orthorhombic RbYbI3 in Pnma
functional: r2SCAN and r2SCAN+rVV10
static dielectric constant ε0: 6.6

tetragonal MgFe(SeO4)2 in I-4m2
functional: r2SCAN+U and HSE06
static dielectric constant ε0: 10.9

cubic YNbO4 in F-43m
functional: r2SCAN+D3(BJ)-ATM
static dielectric constant ε0: 4.0

ZnBeS2 in Cm
functional: r2SCAN meta-GGA
static dielectric constant ε0: 8.0

rhombohedral KTbO2 in R-3m
functional: HSE06 hybrid DFT
static dielectric constant ε0: 14.2

orthorhombic PbHfO3 in Pbam
functional: r2SCAN+D4
static dielectric constant ε0: 93.8
measured: static permittivity = 90 (powder)

wurtzite-derived MnGeN2
functional: r2SCAN and HSE06
static dielectric constant ε0: 10.1

Ca2PtSe in P4/mmm
functional: DFT (PBEsol)
remark: doubtful
static dielectric constant ε0: 21.4

orthorhombic BaLu2O4 in Pnma
functional: r2SCAN0
static dielectric constant ε0: 15.8

triclinic ordered CaZr0.5Ti0.5SiO5 in P-1
functional: PBE0
static dielectric constant ε0: 19.9

KNaLi2Be4SbP3 in Cm
functional: DFT (PBEsol)
remark: doubtful
static dielectric constant ε0: 13.0

tetragonal ordered Ga0.2Al0.8Sb in I-4m2
functional: r2SCAN meta-GGA
remark: doubtful
static dielectric constant ε0: 12.4

triclinic C12H12N10O10S2Zn in P-1
functional: r2SCAN and r2SCAN+rVV10
static dielectric constant ε0: 4.0

MgAlAsO in Pca21
functional: r2SCAN meta-GGA
static dielectric constant ε0: 11.3

rutile GeO2
functional: DFT (PBEsol)
static dielectric constant ε0: 14.1
measured: static permittivity = 14.5 (single crystal, in the basal plane, infrared reflectance)

FeAl2O4 in I41/amd
functional: r2SCAN+U, with HSE06's ε∞
static dielectric constant ε0: 11.2